Simulation summary

r²SCAN+rVV10 predicts that Y₆NiI₁₀ in P1̄, No. 2 has a volume of 36.2 Å³ per atom. As measured, it has a volume of 36.06 Å³/atom (293 K, diffraction).
DFT (r2SCAN) predicts that a Cu_Ni center in Li₂NiO₃ in C2/m, No. 12 (1/8 substitution) has a theoretical highest occupied to lowest unoccupied eigenvalue gap of 0.363 eV.
r²SCAN+rVV10 gives Rb₅LiBi₂ in P6₃/mmc, No. 194 an enthalpy of formation of -0.49 eV per atom.
HSE06+BSE predicts that FeSeO in P2₁/c, No. 14 has a lowest bright exciton energy of 2.850 eV and an index of refraction at 589 nm (excitons included) of 3.360.
DFT (r2SCAN) gives YPd₉Au₂ in P4/mmm, No. 123 an elastic tensor component C11 of 194 GPa, an elastic tensor component C12 of 143 GPa, an elastic tensor component C13 of 144 GPa, an elastic tensor component C33 of 197 GPa, an elastic tensor component C44 of 72.3 GPa and an elastic tensor component C66 of 67.1 GPa.
DFT (r2SCAN) gives Ca₇Sc₂O₁₀ in Cmcm, No. 63 a volume of 13.1 Å³ per atom.
r²SCAN+U predicts that trirutile cobalt tantalate has a largest magnetic moment from the spin density integrated over an atomic sphere of 2.62 μ_B and a ΔE (lowest non-altermagnetic order minus lowest altermagnetic order) of -3.3 meV per magnetic atom.
r²SCAN+U predicts that CoTi(PO₄)₂ in P1, No. 1 has a saturation magnetization of 0.080 T.
r²SCAN+SOC gives a P_Te center in Sc₆IrTe₂ in P31m, No. 157 (1/12 substitution) a near-Fermi-level density of states (DOS, window half-width ≈ 0.4 eV) of 0.863 states/eV per atom.
DFT (r2SCAN) gives Pd₆Zn₂P in P6̄2m, No. 189 a plasma energy ħω_p of 4.34 eV, a √⟨v_F²⟩ of 4.96 ×10⁵ m/s, a ρ·λ of 14.2 ×10⁻¹⁶ Ω m², a smallest intraband plasma frequency of 4.05 eV, a plasma frequency along the direction where it is highest of 4.87 eV and a ρ × λ (best axis) of 11.3 ×10⁻¹⁶ Ω m².
r²SCAN+SOC gives conduction electrons in Bi₃InSe₆ in R3m, No. 160 (remark: The undoped crystal's own electrons and holes change the coefficient by 10 μV/K or more up to 10¹⁹ per cm³ at 600 K and up to 10¹⁹ at 900 K, and the second set's often at heavier doping and lower temperature too. Those values hang on the gap, and on giving electrons and holes the same relaxation time. r2SCAN usually makes a gap too narrow. HSE06 gives these bands a gap of 0.29 eV) a thermopower S with 1e+18 carriers/cm³ at 600 K of -168 uV/K, a thermopower S with 1e+19 carriers/cm³ at 600 K of -192 uV/K and a thermopower S with 1e+20 carriers/cm³ at 600 K of -60 uV/K.
DFT (r2SCAN) gives C26H10F8 in P-1 a r²SCAN energy gap without spin-orbit interaction of 2.62 eV.
MS1 predicts that Y₃PAs₂ in I4/mmm, No. 139 has a theoretical VBM–CBM gap of 0.00 eV.
r²SCAN shifted to the HSE06 gap gives MgZn₂IrO₆ in R3, No. 146 an index of refraction at 589 nm for light polarized perpendicular to the c-axis of 4.12 and a real part of the refractive index for E ∥ c at 589 nm of 3.88.
rVV10 gives CH₈N₄O₄Te in P1̄, No. 2 a hole effective mass (harmonic mean over directions) of 2.772 m0.
DFT (r2SCAN) gives a (010) slab of LaSn₂ in Cmmm, No. 65 (outermost layer Sn, subsurface La) a WF of 3.18 eV.